DFT results

Task: estimate the MACE-MPA-0+D3(BJ) (machine-learned potential) result for ordered In<sub>0.25</sub>Ga<sub>0.25</sub>Al<sub>0.5</sub>Sb (Pmm2, No. 25).
Answer: isotropic shear modulus μ (Hill approximation) 23.11 GPa and isotropic Young's modulus in the Voigt–Reuss–Hill (VRH) scheme 60.73 GPa

Task: estimate the HSE06 result for CrLiRbO<sub>4</sub> (P31c, No. 159).
Answer: calculated smallest direct band-gap energy E<sub>g</sub>,dir 4.49 eV

Task: estimate the r²SCAN result for neodymium oxysulfide (P-3m1, No. 164).
Answer: volume per atom 18.7 Å^3/atom
Measurements on Nd2O2S (P-3m1) find a volume of 18.31 Å³/atom (diffraction).

Task: estimate the r2SCAN+D4 result for vanadium oxyhydroxide (Pmn2<sub>1</sub>, No. 31).
Answer: calculated density 4.33 g cm⁻³, energy above the lowest-energy combination of other phases 18 meV per atom and electronic DOS g(E<sub>F</sub>) 0.35 per eV per atom
Experiment gives VO(OH) (montroseite, Pnma) a density of 4 g/cm³.